First-principles data

Task: estimate the GW (G₀W₀@PBE) result for zinc-blende GaP (space group F-43m).
Answer: theoretical band gap 2.07 eV
In experiments on it, the band gap is 2.25 eV (zincblende, indirect).

Q: What does DD-r²SCANH with spin-orbit coupling give for marcasite-type OsSb2?
A: The theoretical band gap is 0.81 eV.
Experiment gives it a band gap of 0.2 eV.

Task: estimate the LDA result for ordered Sn0.5Si0.5O2 (space group Cmmm) (-0.5% (001) biaxial strain).
Answer: theoretical band gap 2.50 eV

Task: estimate the HSE06@PBE result for 2H-ZnS (+2.25% (0001) biaxial strain).
Answer: theoretical band gap 3.32 eV
When unstrained ZnS (2H, P63mc) is measured, the band gap is 3.91 eV (2 K, gap at Gamma).

Task: estimate the GW (G₀W₀@r²SCAN) result for Mg2ScNbO6 (space group R3) (start: r²SCAN).
Answer: theoretical band gap 6.09 eV

Q: What does DD-RSH-CAM with spin-orbit coupling give for KAuS (space group Cmcm)?
A: The theoretical band gap is 4.02 eV.

Q: What does HSE06 give for PdBrCl (space group P21/c)?
A: The theoretical band gap is 2.35 eV.

Task: estimate the HSE06 result for yellow-phase RbSnI3.
Answer: theoretical band gap 1.33 eV

Q: What does r2SCAN give for ordered Ta0.5Nb0.5W (space group C2/m)?
A: The theoretical band gap is 0.00 eV.

Q: What does r²SCAN+D4 give for AsOCl (space group P4/nmm)?
A: The theoretical band gap is 2.00 eV.

Q: What does r2SCAN give for Zr3Zn (space group I4/mmm)?
A: The theoretical band gap is 0.00 eV.

Q: What does LDA give for 2H-SnS2 (-1.5% biaxial strain in (0001), no Poisson relaxation)?
A: The theoretical band gap is 0.93 eV.
In experiments on unstrained SnS2 (berndtite, P-3m1), the band gap is 2.1 eV.

Task: estimate the PBE+D3(BJ) result for CaGa (space group Cmcm).
Answer: theoretical band gap 0.00 eV

Task: estimate the HSE06 result for GeI2 (space group Fd-3m).
Answer: theoretical band gap 2.89 eV
In experiments on GeI2 (P-3m1), the band gap is 2.59 eV (optical measurement).

Q: What does HSE06@PBE give for Mg3Sb2 (space group P-3m1) (at 3 GPa)?
A: The theoretical band gap is 0.56 eV.
In experiments on Mg3Sb2 (hexagonal, P-3m1) at ambient pressure, the band gap is 0.82 eV.

Q: What does HSE06@PBE give for 3R-AgInO2?
A: The theoretical band gap is 1.55 eV.
Experimentally, it has a band gap of 1.92 eV (α, delafossite).

Q: What does HSE06 give for HfSeI2 (space group Pnma)?
A: The theoretical band gap is 1.81 eV.

Task: estimate the PBE result for Pt5In12 (space group Cmmm).
Answer: theoretical band gap 0.00 eV

Task: estimate the LDA result for cubic SrF2 (space group Fm-3m).
Answer: theoretical band gap 6.92 eV

Q: What does r²SCAN+D3(BJ)-ATM give for Pt3S2Se4 (space group P3m1) (+1.5% biaxial strain in the (0001) plane) (remark: doubtful: it relaxed to a cell whose proportions differ from the given one's by over 8%)?
A: The theoretical band gap is 0.00 eV.

Q: What does HSE06 give for RuGe4P4 (space group P1)?
A: The theoretical band gap is 1.91 eV.

Task: estimate the PBE result for RbDy2CuSe4 (space group Cmcm) (remark: 4f levels left out).
Answer: theoretical band gap 0.93 eV

Task: estimate the GW (G₀W₀@r²SCAN) result for ordered Rb0.5NaLi0.5BeF4 (space group P-3m1).
Answer: theoretical band gap 12.39 eV

Q: What does PBE0 give for ordered Si0.5Ge0.25Sn0.25 (space group Pmm2) (+1.5% (001) biaxial strain) (remark: doubtful: the step to a band edge, which was taken from another method's bands, may not hold here)?
A: The theoretical band gap is 1.27 eV.